Simulation summary

PET-OMat-S (machine-learned potential) gives TiCrMo2C2N2 [P-3m1] (2 + 2 superlattice) a formation energy from the elements of -0.4 eV atom⁻¹.
HSE predicts that a Se_Hf center in a-HfO2 (averaged over sites) (remark: this method failed its lab check; a learned potential made the glass; only 2 of 5 sites gave a value) has a Hubbard correlation energy U_eff of the center with charge +1 of -1.11 eV and a Hubbard correlation energy U_eff of the center with charge 0 of 2.53 eV.
HSE gives ordered TlSe0.5S0.5 [Fmmm, #69] a theoretical minimum direct band gap of 1.27 eV.
r²SCAN predicts that Al8V [I4/mmm, #139] has a minimum vanadium–aluminum bond distance d_min of 2.75 Å and a smallest aluminum–aluminum separation d_min of 2.76 Å.
r²SCAN gives Ca3In8Mg3 [Immm, #71] a Bader partial charge averaged over Ca sites of 1.37 e, a Bader partial charge averaged over Mg sites of 1.16 e and a Bader partial charge averaged over In sites of -0.95 e.
SCAN+rVV10 predicts that ScBiS3 [R3c] (+2% biaxial strain in the (0001) plane) has an orientationally averaged effective hole mass (harmonic average) of 1.027 m_e.
OFR2 gives beta-Ge2Mo [I4/mmm, #139] (uniaxial [001] strain of -1.6%) a volume of 15 Å^3/atom. When unstrained Ge2Mo (Pnma) is measured, the volume is 15.65 Å³/atom (diffraction).
r²SCAN gives Ni3RhSi4Y2 [P-4m2, #115] a volume of 15 Å^3/atom.
r²SCAN gives ordered W0.5Mo0.5 [Imma, #74] a density of states at the Fermi level with spin-orbit coupling of 0.44 per eV per atom.
HSE predicts that interstitial O in alpha-Ga4GeO8 [C2/m] has a (2+/+) defect level above the top of the valence band of 0.57 eV, a (2+/+) defect level below the bottom of the conduction band of 3.71 eV, a (+/0) defect level above the top of the valence band of 1.51 eV, a (+/0) defect level below the bottom of the conduction band of 2.77 eV, a (0/2−) defect level above the top of the valence band of 2.65 eV and a (0/2−) defect level below the bottom of the conduction band of 1.63 eV.
LDA predicts that In5Mg3Ni4 [P-43m, #215] has a N(E) within ~0.4 eV of EF of 0.504 states/eV per atom.
r²SCAN+rVV10 predicts that monolayer InSe on Sn(100) has a Wad (unrelaxed) of 0.316 J/m2, a vertical distance between the monolayer and the surface of 3.40 Å, a work function Φ of the contact of 4.19 eV and a vacuum level (VL) shift due to the added sheet of 0.150 eV.
r²SCAN with HSE06 band edges predicts that the Al3Os/a-SiO2 interface (remark: a learned potential made the glass; doubtful) has a Schottky barrier to the valence band of 5.264 eV.
BEEF-vdW gives Br4Cu2Fe [I-42m, #121] a net spin moment of 0.0 μB per atom.
r²SCAN+U gives Pb2MnAlO2(BO3)2 [P21/c] a zz component of the Pb electric-field-gradient tensor in its principal axis system of -23.7 ×10²¹ V/m², a (Vxx − Vyy)/Vzz at the Pb site of 0.95, a zz component of the Mn electric-field-gradient tensor in its principal axis system of -1.82 ×10²¹ V/m², a (Vxx − Vyy)/Vzz at the Mn site of 0.24, a Mn quadrupolar coupling constant CQ (absolute value) of 14.6 MHz and a highest Mn NQR frequency of 4.32 MHz.
r²SCAN predicts that the (0 2 1) Ga2Ta surface [Cmcm, #63] has a work function Φ of 4.3 eV.
r²SCAN gives Ti3MnCo2 [P4/mmm] a saturation magnetisation μ_0M_s of 0.17 T and an electron spin polarisation at εF of 46 %.
r²SCAN+rVV10 predicts that LiAgCuBr4 [Imma] has a hole mass along the b-axis of 1.5 m_e, a hole effective mass along [100] of 11 m_e and a hole effective mass along the c axis of 13 m_e.
r²SCAN predicts that Zr2NbC3 [Pnma] has an elastic constant C11 of 506 GPa, an elastic constant C12 of 116 GPa, an elastic constant C13 of 147 GPa, an elastic constant C22 of 537 GPa, an elastic constant C23 of 115 GPa and an elastic constant C33 of 510 GPa.
r²SCAN+rVV10 with HSE06 band edges gives an Y_La center in LaTe3Y [Cmcm, #63] (at the allowed chemical potentials that minimize its formation energy) a formation energy E_f of the defect with charge 0 for a Fermi level at the top of the valence band of 0.28 eV.
r²SCAN+rVV10 gives a-Zn–In–Sn–O (29.2 at.% Zn, 11.2 at.% In, 4.5 at.% Sn and 55.1 at.% O) (remark: a learned potential made the glass) a density of 6.19 g/cm³.
r²SCAN gives D1a Ni4W a root-mean-square displacement of W along one axis at 298 K of 0.053 Å and a root-mean-square displacement of Ni along one axis at 298 K of 0.062 Å.
r²SCAN predicts that CuGa3Sr4 [Pmm2, #25] has a B0 of 31 GPa.
r²SCAN predicts that Dy3FeGaSe7 [P63, #173] has an effective mass of electrons in the (001) plane of 43 m_e and a me* along c of 2.1 m_e.
r²SCAN gives the (1 0 0) O2Ru surface [Pa-3, #205] a work function Φ of 5.2 eV. Experiment gives O2Ru (tetragonal, P42/mnm) a work function of 5.2 eV.
GGA-PBEsol gives Mo3V [Fm-3m, #225] a lowest optical phonon frequency at Γ (imaginary shown as negative) of 224.5 1/cm and an electron mean free path λ (300 K) of 15.59 nm.
PET-OMAD-S (machine-learned potential) predicts that ordered Mg0.4Zn0.6S0.8Te0.2 [R3m, #160] has a Hill-averaged shear modulus GH of 21.12 GPa, a Hill Young's modulus EH of 56.59 GPa, a C11 of 90.46 GPa, a C12 of 45.34 GPa, a C13 of 36.05 GPa and a C33 of 115.0 GPa.
r²SCAN+U predicts that AgF11FeZr2 [C2/m, #12] has a net spin moment of 0.0 μB per atom.
LDA predicts that Mg5PbSSe5 [R3] has a B0 of 45 GPa.
r²SCAN+SOC gives holes in the valence band of Ag2BaSSe3Ti [P1, #1] (remark: The undoped crystal's own electrons and holes change the coefficient by 10 μV/K or more up to 10¹⁸ per cm³ at 900 K, and the second set's often at heavier doping and lower temperature too. Those values hang on the gap, and on giving electrons and holes the same relaxation time. r2SCAN usually makes a gap too narrow. HSE06 gives these bands a gap of 1.33 eV) a thermopower at 900 K for a doping level of 1e+18 cm⁻³ of 355 uV/K, a thermopower at 900 K for a doping level of 1e+19 cm⁻³ of 344 uV/K and a thermopower at 900 K for a doping level of 1e+20 cm⁻³ of 169 uV/K.
PET-OMAD-S (machine-learned potential) gives an Al_Ta center in θ-NTa (sublattice concentration 1/18) a substitutional energy of 1.7 eV.
r²SCAN with HSE06 band edges predicts that a V_Se center in Cu3GaIn2Se6 [C2, #5] (4c site at fractional coordinates (0.23, 0.38, 0.49), growth optimized for forming this defect) has a formation energy with the Fermi level at midgap of 1.25 eV.